First-principles data

Within HSE06 with spin-orbit coupling, wurtzite CdTe is found to have an energy gap E_g from the HSE06 hybrid functional with spin–orbit interaction of 1.31 eV, a spin splitting at the top of the valence band with the HSE06 hybrid functional of 0.000 meV, a linear spin-splitting coefficient at the valence band maximum (HSE06) of 0.00 eV Å, a Rashba contribution to the spin texture at the valence band edge (HSE06) of 0.00 %, a HSE06 spin-splitting energy ΔE at the CBM of 0.000 meV and a HSE06 k-linear spin-splitting coefficient at the CBM of 0.11 eV Å. Measurements on CdTe (P63mc) find a band gap of 1.47 eV (film, UV-Vis absorption).
Sr5BiS2F9 (P4mm) was studied in HSE06 with spin-orbit coupling, where its energy gap E_g from the HSE06 hybrid functional with spin–orbit interaction equals 0.70 eV, its spin splitting at the top of the valence band with the HSE06 hybrid functional equals 206 meV, its linear spin-splitting coefficient at the valence band maximum (HSE06) equals 3.13 eV Å, its Rashba contribution to the spin texture at the valence band edge (HSE06) equals 99 %, its single-axis spin fraction at the valence band edge in HSE06 equals 61 % and its HSE06-calculated overall uniaxial share of spin polarisation at the valence band edge equals 50 %.